Simulation summary

At the r2SCAN level, Fe57Co21B17C5 amorphous alloy (remark: a learned potential made the glass) shows a specific heat capacity in the harmonic approximation at 500 K of 0.502 J g⁻¹ K⁻¹ and a specific heat capacity in the harmonic approximation at 600 K of 0.512 J g⁻¹ K⁻¹.

At the PBEsol level, Pt2CuAl (Fm-3m) shows a lowest optical phonon frequency at Γ (imaginary shown as negative) of 112.8 1/cm.

According to r2SCAN, Ti8O15 (P-1) has an incompressibility of 203 GPa.

At the r2SCAN level, monoclinic double perovskite Sr2CaMoO6 shows an avg. on-site spring constant k of Sr of 105 N/m, an avg. on-site spring constant k of Ca of 174 N/m, an avg. on-site spring constant k of Mo of 528 N/m and an avg. on-site spring constant k of O of 179 N/m.

According to r2SCAN, La2NiGa10 (I4/mmm, tetragonal) has a unit-cell edge length a of 4.344 Å and a c of 26.08 Å. Experiment gives La2NiGa10 (I4/mmm) a = 4.292, c = 26.41 Å (Ce2NiGa10 type).

According to r2SCAN, CaLaNi2Al4 (Amm2, orthorhombic) has a modulus of elasticity in shear of 41.8 GPa, a Young's modulus of 105 GPa, a Poisson ratio (ν) of 0.26, a density of 4.34 g cm⁻³, an incompressibility K of 69.8 GPa and an A^U of 0.87.

At the r2SCAN level, Y2AlSi3 (Fmmm, orthorhombic) shows a small-sphere absorption in water over the 400–700 nm range of 18 μm²/μm³ and a small-sphere absorption in water over the 700–1350 nm range of 4.3 μm²/μm³.

At the r2SCAN level, a neutral Ga vacancy defect (VGa) in L12 Fe3Ga (Pm-3m, cubic) (in the gallium-rich limit) shows an unrelaxed defect formation energy of 2.73 eV and a net moment change of 2.1 Bohr magnetons.

At the r2SCAN level, a-Ga0.7Al0.3O1.5/Si (remark: a learned potential made the glass; this method failed its lab check) shows a dielectric film density of 4.323 g cm⁻³ and an optical dielectric constant of the insulator of 3.113.

According to r2SCAN, LaHfTiIr2 (I-4m2, tetragonal) has a wavelength of the reflectance dip of 460 nm and a reflectance at the dip of 43 %.

At the r2SCAN level, MgCu2Ga4 (C2/m, monoclinic) shows a small-sphere absorption in water over the 400–700 nm range of 7.9 μm²/μm³ and a small-sphere absorption in water over the 700–1350 nm range of 2.4 μm²/μm³.

At the r2SCAN+rVV10 shifted to the HSE06 gap level, C22H4F10N4O2 (P-1, triclinic) shows a theoretical blueshift of the absorption onset from the bandgap of 0.27 eV, a photon energy at which the direct absorption coefficient reaches 10 μm⁻¹ of 3.35 eV, a coefficient of direct absorption for 589 nm light of 0.00 per μm and a maximum theoretical PV efficiency for a 0.5-micrometer-thick absorber (direct absorption only) of 1.8 %.

According to r2SCAN+rVV10, C14H14N4 (P-1, triclinic) has a mean atomic volume of 9.0 A^3/atom. As measured, it has a volume of 9.45 Å³/atom (110 K, diffraction).

According to r2SCAN, Gd3Y5O12 (P1, triclinic) has a dNN(Y–O) of 2.25 Å and a dNN(Gd–O) of 2.28 Å.

According to r2SCAN+rVV10 with HSE06 band edges, OsAs2(010) (Pnnm) on Sb2TeSe2(0001) (R3m) has a valence band discontinuity ΔEv (positive if higher in the film) of -0.501 eV and a conduction band discontinuity ΔEc (positive if higher in the film) of 0.249 eV.

According to HSE06+D3(BJ), MgBi2Te4 (R-3m, rhombohedral) has a lowest optical phonon frequency at Γ (imaginary shown as negative) of 33.67 1/cm.

At the r2SCAN + spin-orbit coupling level, Zr2Al4C5 (R-3m) (remark: The undoped crystal's own electrons and holes change the coefficient by 10 μV/K or more up to 10²¹ per cm³ at 300 K, up to 10²¹ at 600 K and up to 10²¹ at 900 K, and the second set's often at heavier doping and lower temperature too. Those values, of which some even have their sign reversed, hang on the overlap, and on giving electrons and holes the same relaxation time. r2SCAN can close a real gap. HSE06 gives these bands no gap) shows an intrinsic a-axis thermopower at 300 K of -3 μV/K, an intrinsic a-axis thermopower at 600 K of -6 μV/K, an intrinsic a-axis thermopower at 900 K of -8 μV/K, a Seebeck tensor component Scc at 300 K without doping of -12 μV/K, a Seebeck tensor component Scc at 600 K without doping of 0 μV/K and a Seebeck tensor component Scc at 900 K without doping of 19 μV/K.

According to r2SCAN+rVV10, a film of CaBr2(010) (Pnnm) on ScPdSb(110) (F-43m) has a W_sep of 0.94 J/m^2, a d_min (film–substrate) of 2.87 Å and a potential step due to the interface dipole of -0.03 eV.

At the r2SCAN level, YPtGa5 (P4/mmm, tetragonal) shows an incompressibility of 93 GPa.

At the r2SCAN+rVV10 level, KZn2TlSb2 (P-3m1) shows an electron band mass of 0.27 m_e.

According to r2SCAN, a dilute Cr solute in Ni8GeSi7 (P-1) (remark: it replaces Ni; with a chemical potential of -0.64 eV for the replaced atom) has an enthalpy of solution from the pure element of 0.66 eV.

At the r2SCAN+rVV10 with HSE06 band edges level, P63mc AlN(11-20) on Fd-3m C(110) shows a valence band discontinuity ΔEv (positive if higher in the film) of -2.17 eV and a conduction band discontinuity ΔEc (positive if higher in the film) of -1.83 eV.

According to MACE-MPA-0 (machine-learned potential), Mn2CrGeS6 (R3, rhombohedral) has a formation enthalpy of -0.49 eV per atom.

According to HSE06, Sr2FeSbO6 (I4/m, tetragonal) has a theoretical smallest direct gap of 3.59 eV and a theoretical Eg (with SOC) of 3.46 eV.